{"compound": "HZO", "space_group": "P-1", "system": "free carriers (electrons)", "method": "r²SCAN + spin-orbit coupling", "maximum S²σ/τ at 300 K [×10¹⁰ W/(m K² s)]": 7.9, "maximum S²σ/τ at 600 K [×10¹⁰ W/(m K² s)]": 21, "maximum S²σ/τ at 900 K [×10¹⁰ W/(m K² s)]": 33}
{"compound": "F-43m SiGe(110) on P63/mmc BN(0001)", "method": "r²SCAN+rVV10", "work of separation [J/m²]": 0.275, "d_min (film–substrate) [Å]": 3.35, "interfacial dipole shift [eV]": 0.478}
{"compound": "Y2O2(O2)", "space_group": "C2/m", "system": "(11-1) surface", "method": "r²SCAN", "surface ionisation energy [eV]": 5.3}
{"compound": "Ag2CdSiTe2Se2", "space_group": "Fmm2", "method": "r²SCAN+rVV10", "stiffness coefficient c44 [GPa]": 13.4, "stiffness coefficient c55 [GPa]": 18.6, "stiffness coefficient c66 [GPa]": 8.7}
{"compound": "TlAgF4", "space_group": "Cmmm", "method": "HSE06", "calculated smallest valence-to-conduction band separation at the same k-point [eV]": 1.44, "calculated E_g^SOC [eV]": 1.40, "calculated min. direct gap (incl. SOC) [eV]": 1.40}
{"compound": "Mg2ZnP2", "space_group": "P3m1", "system": "Mg self-interstitial (Mg_i)", "method": "r²SCAN with HSE06 band edges", "remark": "further charges may be stable", "donor level (0/+) above E_v [eV]": 1.46, "donor level (0/+) below E_c [eV]": 0.19}
{"compound": "SrPt2SnSi", "space_group": "P4/nmm", "method": "r²SCAN", "absorption cross section per particle volume (C_abs/V) for a small sphere immersed in water, 400 to 700 nm [μm²/μm³]": 28, "absorption cross section per particle volume (C_abs/V) for a small sphere immersed in water, 700 to 1350 nm [μm²/μm³]": 5.3}
{"compound": "(001)-oriented Cu2MnAlSe4 surface", "space_group": "I-4", "system": "terminated by a half-occupied layer of CuMn, with 2 Se beneath", "method": "r²SCAN", "surface energy averaged over both terminations [J/m²]": 0.66, "half the trace of the mean surface stress tensor (tensile positive) [N/m]": 0.1}
{"compound": "Ca6SiGeO2", "space_group": "Imm2", "system": "at 2 GPa", "method": "HSE06", "calculated direct band gap [eV]": 0.542, "experiment": "Ca6SiGeO2 (alloy, Pnma) at ambient pressure: band gap = 0.84 eV (diffuse reflectance)"}
{"compound": "InP0.8125Sb0.1875/AlAs0.3125Sb0.6875 on InP0.8125Sb0.1875(001)", "method": "HSE06 + spin-orbit coupling", "CBO (AlAs0.3125Sb0.6875 relative to InP0.8125Sb0.1875) [eV]": 0.827, "VBO (InP0.8125Sb0.1875 relative to AlAs0.3125Sb0.6875) [eV]": -0.141, "calculated energy gap of InP0.8125Sb0.1875 [eV]": 0.810, "calculated energy gap of AlAs0.3125Sb0.6875 [eV]": 1.496}
{"compound": "CsAs4F13", "space_group": "I-4", "system": "electrons", "method": "r²SCAN + spin-orbit coupling", "thermoelectric power (TEP) at 600 K with doping of 1e+18 per cubic centimetre [uV/K]": -706, "thermoelectric power (TEP) at 600 K with doping of 1e+19 per cubic centimetre [uV/K]": -508, "thermoelectric power (TEP) at 600 K with doping of 1e+20 per cubic centimetre [uV/K]": -310, "thermoelectric power (TEP) at 600 K with doping of 1e+21 per cubic centimetre [uV/K]": -109}
{"compound": "Be4Te3Se", "space_group": "I-42m", "method": "r²SCAN", "net magnetic moment μ [μB/atom]": 0.0}
{"compound": "Ge6As2Te9", "space_group": "R3m", "method": "vdW-DF-cx", "enthalpy of formation [eV atom⁻¹]": 0.1}
{"compound": "CuNb3O8", "space_group": "P21/c", "method": "vdW-DF2", "lattice parameter a [Å]": 7.756, "cell parameter along the b axis [Å]": 5.176, "c [Å]": 15.732, "β [degrees]": 106.69, "experiment": "a = 7.536 Å (powder X-ray diffraction, on the paper's own axes)"}
{"compound": "yttrium titanium tantalate", "space_group": "P21/c", "method": "r²SCAN", "stiffness coefficient c46 [GPa]": -0.6}
{"compound": "K3Ti2Br9", "space_group": "P21", "method": "r²SCAN+U+rVV10", "magnetic transition temperature (MFA) [K]": 66, "Curie–Weiss θ [K]": -62, "magnon bandwidth W [meV]": 12, "maximum magnon propagation speed [km s⁻¹]": 8.0}
{"compound": "InBr3", "space_group": "R-3", "method": "r²SCAN", "r²SCAN energy gap without spin-orbit interaction [eV]": 3.21}
{"compound": "Ba2LaIrO6", "space_group": "C2/m", "system": "+1% biaxial strain in the (001) plane", "method": "CHGNet 0.3.0 (machine-learned potential)", "V/N [A^3/atom]": 16}
{"compound": "Sr2Cu3O5", "space_group": "Cmmm", "method": "r²SCAN", "mean linear CTE at 300 K [ppm/°C]": 11.6, "fully quasi-harmonic thermal expansion coefficient at 300 K [ppm/°C]": 12.2, "average Gruneisen parameter at 300 K": 1.32, "thermal pressure coefficient at 300 K [MPa/K]": 3.5, "zero-point lattice expansion ΔV/V [% of volume]": 0.79, "volume V at T = 300 K [A^3/atom]": 13.34}
{"compound": "Hf2Ir5Pt", "space_group": "Pbam", "method": "r²SCAN", "intensity reflection coefficient at 450 nm [%]": 47, "intensity reflection coefficient at 550 nm [%]": 47, "intensity reflection coefficient at 633 nm [%]": 49, "intensity reflection coefficient at 650 nm [%]": 50}
{"compound": "Cs4AgBr3", "space_group": "Cmmm", "method": "r²SCAN+rVV10", "electron mass parallel to the a-axis [m_0]": 0.49, "c-axis electron effective mass [m_0]": 0.58, "electron effective mass m_e* along the b direction [m_0]": 1.9}
{"compound": "In4AlP4Sb", "space_group": "R3m", "system": "on the lattice of In4AlAs4Sb", "method": "PET-OMat-S (machine-learned potential)", "remark": "without LO-TO splitting", "highest phonon wavenumber at q = 0 (without LO–TO splitting) [1/cm]": 372}
{"compound": "Na4Be4AsP3", "space_group": "I4mm", "system": "at 9 GPa", "method": "r²SCAN", "lowest zone-center optical phonon frequency (negative if imaginary) [1/cm]": 153.2, "one-third of the trace of the high-frequency dielectric tensor": 6.830, "mean long-wavelength refractive index": 2.614}
{"compound": "CoIn5", "space_group": "I4/mcm", "method": "r²SCAN", "shortest Co–In bond length [Å]": 2.65}
{"compound": "Hf3PdPt2ZnIn2", "space_group": "Amm2", "method": "r²SCAN", "magnitude of the Zn quadrupole coupling constant [MHz]": 4.48, "highest-frequency Zn NQR line [MHz]": 1.29, "V_zz at the In nucleus [×10²¹ V/m²]": 7.17, "(V_xx − V_yy)/V_zz at the In site": 0.61, "magnitude of the In quadrupole coupling constant [MHz]": 134, "highest-frequency In NQR line [MHz]": 21.6}
{"compound": "manganese nitrate", "space_group": "Pa-3", "method": "r²SCAN+U", "Pugh's ratio B/G": 3.28, "longitudinal acoustic velocity [km s⁻¹]": 4.23, "shear wave velocity [km s⁻¹]": 1.97, "average speed of sound [km s⁻¹]": 2.22, "θ_D [K]": 285, "lower limit of lattice thermal conductivity [W m⁻¹ K⁻¹]": 0.84}
{"compound": "(20-1)-oriented V3Te4 surface", "space_group": "C2/m", "system": "Te-terminated, with VTe beneath", "method": "r²SCAN", "outward relaxation of surface Te atoms relative to the slab center [Å]": 0.07}
{"compound": "MgRuCoSi", "space_group": "F-43m", "method": "HSE06", "remark": "doubtful: it includes the strain energy of another functional's geometry", "enthalpy of formation [eV atom⁻¹]": -0.3}
{"compound": "KRbLaYTe4", "space_group": "P2/m", "system": "+1.6% biaxial strain in the (001) plane", "method": "HSE06", "lattice parameter a [Å]": 8.114, "cell parameter along the b axis [Å]": 4.684, "c [Å]": 8.718, "D_calc [g cm⁻³]": 4.549, "mean nearest-neighbour distance [Å]": 3.280, "minimum distance from La to its nearest neighbors [Å]": 3.231}
{"compound": "(10-12)-oriented Zr4GaC3 surface", "space_group": "P63/mmc", "system": "terminated by a half-occupied layer of Zr, with C, Ga, a half-occupied layer of Zr, ZrC, a half-occupied layer of Zr, Zr, 2 C, C, Ga, Zr, a half-occupied layer of Zr and ZrC beneath", "method": "r²SCAN", "vacuum work function [eV]": 3.3}
{"compound": "V3Mn5", "space_group": "Cmmm", "method": "r²SCAN", "⟨q_Bader⟩(V) [e]": 0.52, "⟨q_Bader⟩(Mn) [e]": -0.31}
{"compound": "Al2Ni3As", "space_group": "R-3m", "system": "on the lattice of Mg2Ni3As", "method": "LDA", "remark": "doubtful: the average over energy may be far from the value at the Fermi level itself, and can even change the other way", "average DOS within approximately ±0.2 eV of the Fermi level [states/eV per atom]": 0.526}